DFT results

Crystal	Symmetry	System	experimental value	Theory	Magnetization M [μ_B/atom]
Sc2CrC2	C2/m	-	-	r²SCAN	0.00
Cs7SrPd4I24	Fmm2	-	-	HSEsol	0.03
Au₄FeGa₂Mn	P4/mmm	on the lattice of MnFePt4Ga2	-	HISS	1.00
MgGa2Se2S2	R-3m	-	-	HSE06+D3	0.00
Fe₂PdSn	Cmcm	-	-	r²SCAN	1.43
CoI₅K₂	I4mm	-	-	r2SCAN+U+rVV10	0.25
cubic perovskite FeO₃Sr	Pm3̄m	+3% biaxial strain in the (110) plane	unstrained FeO3Sr (Pm-3m): saturation moment per atom = 0.7 μB (in a saturating field, 4 K, pulsed-field magnetization along [111])	r²SCAN	0.80
Co₄TaZn₃	I4/mmm	-	-	r²SCAN	0.00